{"compound": "Al3PtY4", "space_group": "Pmm2, No. 25", "method": "r²SCAN", "remark": "metallic, and in good metals electrons carry most of the heat", "bulk modulus divided by modulus of rigidity": 1.96, "speed of longitudinal sound waves [km/s]": 4.68, "shear sound velocity [km/s]": 2.58, "average sound speed v_avg [km/s]": 2.87, "Debye characteristic temperature [K]": 296, "minimum lattice thermal conductivity κ_min [W/(m K)]": 0.65}
{"compound": "SrUO2(SeO3)2", "space_group": "P-1", "method": "r²SCAN", "bulk modulus divided by modulus of rigidity": 1.75, "speed of longitudinal sound waves [km/s]": 3.36, "shear sound velocity [km/s]": 1.92, "average sound speed v_avg [km/s]": 2.13, "Debye characteristic temperature [K]": 249, "minimum lattice thermal conductivity κ_min [W/(m K)]": 0.62}
{"compound": "Cr9FeB6", "space_group": "I4/m", "method": "r²SCAN", "remark": "metallic, and in good metals electrons carry most of the heat", "bulk modulus divided by modulus of rigidity": 1.20, "speed of longitudinal sound waves [km/s]": 8.67, "shear sound velocity [km/s]": 5.45, "average sound speed v_avg [km/s]": 6.00, "Debye characteristic temperature [K]": 855, "minimum lattice thermal conductivity κ_min [W/(m K)]": 2.5}
{"compound": "Zn2CuRhSr4", "space_group": "P-6m2, No. 187", "method": "r2SCAN+rVV10", "remark": "metallic, and in good metals electrons carry most of the heat", "bulk modulus divided by modulus of rigidity": 2.71, "speed of longitudinal sound waves [km/s]": 3.07, "shear sound velocity [km/s]": 1.53, "average sound speed v_avg [km/s]": 1.71, "Debye characteristic temperature [K]": 160, "minimum lattice thermal conductivity κ_min [W/(m K)]": 0.34}
{"compound": "MoIn2TeO8", "space_group": "Cmmm, No. 65", "method": "r²SCAN", "bulk modulus divided by modulus of rigidity": 1.69, "speed of longitudinal sound waves [km/s]": 6.19, "shear sound velocity [km/s]": 3.56, "average sound speed v_avg [km/s]": 3.95, "Debye characteristic temperature [K]": 509, "minimum lattice thermal conductivity κ_min [W/(m K)]": 1.4}
{"compound": "Fe3MnHf4", "space_group": "P4/mmm, No. 123", "method": "r²SCAN", "remark": "metallic, and in good metals electrons carry most of the heat", "bulk modulus divided by modulus of rigidity": 1.69, "speed of longitudinal sound waves [km/s]": 4.26, "shear sound velocity [km/s]": 2.45, "average sound speed v_avg [km/s]": 2.72, "Debye characteristic temperature [K]": 322, "minimum lattice thermal conductivity κ_min [W/(m K)]": 0.81}
{"compound": "Zn4PtPdTi2", "space_group": "P-4m2, No. 115", "method": "r²SCAN", "remark": "metallic, and in good metals electrons carry most of the heat", "bulk modulus divided by modulus of rigidity": 4.41, "speed of longitudinal sound waves [km/s]": 4.57, "shear sound velocity [km/s]": 1.91, "average sound speed v_avg [km/s]": 2.16, "Debye characteristic temperature [K]": 263, "minimum lattice thermal conductivity κ_min [W/(m K)]": 0.78}
{"compound": "RhLaGe", "space_group": "P2_1/c, No. 14", "method": "r²SCAN", "remark": "metallic, and in good metals electrons carry most of the heat", "bulk modulus divided by modulus of rigidity": 3.32, "speed of longitudinal sound waves [km/s]": 3.75, "shear sound velocity [km/s]": 1.74, "average sound speed v_avg [km/s]": 1.96, "Debye characteristic temperature [K]": 209, "minimum lattice thermal conductivity κ_min [W/(m K)]": 0.51}
{"compound": "Sr3Pd2Zn4", "space_group": "C2/m", "method": "r²SCAN", "remark": "metallic, and in good metals electrons carry most of the heat", "bulk modulus divided by modulus of rigidity": 2.74, "speed of longitudinal sound waves [km/s]": 3.37, "shear sound velocity [km/s]": 1.67, "average sound speed v_avg [km/s]": 1.88, "Debye characteristic temperature [K]": 193, "minimum lattice thermal conductivity κ_min [W/(m K)]": 0.45}
{"compound": "FeSbO4", "space_group": "Cmmm", "method": "r2SCAN+U", "bulk modulus divided by modulus of rigidity": 1.97, "speed of longitudinal sound waves [km/s]": 7.53, "shear sound velocity [km/s]": 4.14, "average sound speed v_avg [km/s]": 4.62, "Debye characteristic temperature [K]": 616, "minimum lattice thermal conductivity κ_min [W/(m K)]": 1.8}
{"compound": "Cu4SbP10", "space_group": "R3m", "method": "r²SCAN", "remark": "metallic, and in good metals electrons carry most of the heat", "bulk modulus divided by modulus of rigidity": 1.56, "speed of longitudinal sound waves [km/s]": 6.02, "shear sound velocity [km/s]": 3.54, "average sound speed v_avg [km/s]": 3.93, "Debye characteristic temperature [K]": 446, "minimum lattice thermal conductivity κ_min [W/(m K)]": 1.1}
{"compound": "AuCuSb3", "space_group": "P-6c2, No. 188", "method": "r²SCAN", "remark": "metallic, and in good metals electrons carry most of the heat", "bulk modulus divided by modulus of rigidity": 3.73, "speed of longitudinal sound waves [km/s]": 3.31, "shear sound velocity [km/s]": 1.47, "average sound speed v_avg [km/s]": 1.66, "Debye characteristic temperature [K]": 175, "minimum lattice thermal conductivity κ_min [W/(m K)]": 0.44}
{"compound": "GaY3N", "space_group": "Cmcm, No. 63", "method": "r²SCAN", "bulk modulus divided by modulus of rigidity": 1.48, "speed of longitudinal sound waves [km/s]": 5.50, "shear sound velocity [km/s]": 3.28, "average sound speed v_avg [km/s]": 3.63, "Debye characteristic temperature [K]": 389, "minimum lattice thermal conductivity κ_min [W/(m K)]": 0.87}
{"compound": "Sn2CaSrO6", "space_group": "Pmc2_1, No. 26", "method": "r²SCAN", "bulk modulus divided by modulus of rigidity": 1.88, "speed of longitudinal sound waves [km/s]": 6.84, "shear sound velocity [km/s]": 3.81, "average sound speed v_avg [km/s]": 4.24, "Debye characteristic temperature [K]": 540, "minimum lattice thermal conductivity κ_min [W/(m K)]": 1.5}
{"compound": "SnHgCu2TeSe3", "space_group": "Cm, No. 8", "method": "r2SCAN+rVV10", "bulk modulus divided by modulus of rigidity": 2.93, "speed of longitudinal sound waves [km/s]": 3.64, "shear sound velocity [km/s]": 1.76, "average sound speed v_avg [km/s]": 1.98, "Debye characteristic temperature [K]": 200, "minimum lattice thermal conductivity κ_min [W/(m K)]": 0.46}
{"compound": "InAuZrSc", "space_group": "P4mm, No. 99", "method": "r²SCAN", "remark": "metallic, and in good metals electrons carry most of the heat", "bulk modulus divided by modulus of rigidity": 2.59, "speed of longitudinal sound waves [km/s]": 4.13, "shear sound velocity [km/s]": 2.09, "average sound speed v_avg [km/s]": 2.34, "Debye characteristic temperature [K]": 254, "minimum lattice thermal conductivity κ_min [W/(m K)]": 0.61}
{"compound": "Sn2Ag2Mg2La", "space_group": "R-3m, No. 166", "method": "r²SCAN", "remark": "metallic, and in good metals electrons carry most of the heat", "bulk modulus divided by modulus of rigidity": 1.95, "speed of longitudinal sound waves [km/s]": 4.09, "shear sound velocity [km/s]": 2.26, "average sound speed v_avg [km/s]": 2.52, "Debye characteristic temperature [K]": 263, "minimum lattice thermal conductivity κ_min [W/(m K)]": 0.59}
{"compound": "CaSr2Ba3O6", "space_group": "C2/m, No. 12", "method": "r²SCAN", "bulk modulus divided by modulus of rigidity": 1.81, "speed of longitudinal sound waves [km/s]": 5.22, "shear sound velocity [km/s]": 2.95, "average sound speed v_avg [km/s]": 3.28, "Debye characteristic temperature [K]": 369, "minimum lattice thermal conductivity κ_min [W/(m K)]": 0.88}
{"compound": "scheelite-type UGeO4", "method": "r2SCAN+U", "bulk modulus divided by modulus of rigidity": 2.59, "speed of longitudinal sound waves [km/s]": 5.82, "shear sound velocity [km/s]": 2.93, "average sound speed v_avg [km/s]": 3.29, "Debye characteristic temperature [K]": 425, "minimum lattice thermal conductivity κ_min [W/(m K)]": 1.2}
{"compound": "PdB2O4", "space_group": "I-42d, No. 122", "method": "r²SCAN", "bulk modulus divided by modulus of rigidity": 1.73, "speed of longitudinal sound waves [km/s]": 8.60, "shear sound velocity [km/s]": 4.92, "average sound speed v_avg [km/s]": 5.47, "Debye characteristic temperature [K]": 774, "minimum lattice thermal conductivity κ_min [W/(m K)]": 2.3}
{"compound": "Mg2Ga5", "space_group": "C2/m", "method": "r²SCAN", "remark": "metallic, and in good metals electrons carry most of the heat", "bulk modulus divided by modulus of rigidity": 4.06, "speed of longitudinal sound waves [km/s]": 3.82, "shear sound velocity [km/s]": 1.64, "average sound speed v_avg [km/s]": 1.86, "Debye characteristic temperature [K]": 211, "minimum lattice thermal conductivity κ_min [W/(m K)]": 0.57}
{"compound": "Rh3Mn2Mg", "space_group": "P4/mmm, No. 123", "method": "r²SCAN", "remark": "metallic, and in good metals electrons carry most of the heat", "bulk modulus divided by modulus of rigidity": 1.99, "speed of longitudinal sound waves [km/s]": 5.49, "shear sound velocity [km/s]": 3.01, "average sound speed v_avg [km/s]": 3.36, "Debye characteristic temperature [K]": 413, "minimum lattice thermal conductivity κ_min [W/(m K)]": 1.1}
{"compound": "La8GeSe4S3", "space_group": "R-3m, No. 166", "method": "r2SCAN+rVV10", "remark": "metallic, and in good metals electrons carry most of the heat", "bulk modulus divided by modulus of rigidity": 1.86, "speed of longitudinal sound waves [km/s]": 4.65, "shear sound velocity [km/s]": 2.61, "average sound speed v_avg [km/s]": 2.90, "Debye characteristic temperature [K]": 286, "minimum lattice thermal conductivity κ_min [W/(m K)]": 0.60}
{"compound": "CuAl2-type FeZr2", "observed": "Debye temperature = 261 K (polycrystal, calorimetric, relaxation calorimetry)", "method": "r²SCAN", "remark": "metallic, and in good metals electrons carry most of the heat", "bulk modulus divided by modulus of rigidity": 5.48, "speed of longitudinal sound waves [km/s]": 4.26, "shear sound velocity [km/s]": 1.63, "average sound speed v_avg [km/s]": 1.85, "Debye characteristic temperature [K]": 207, "minimum lattice thermal conductivity κ_min [W/(m K)]": 0.59}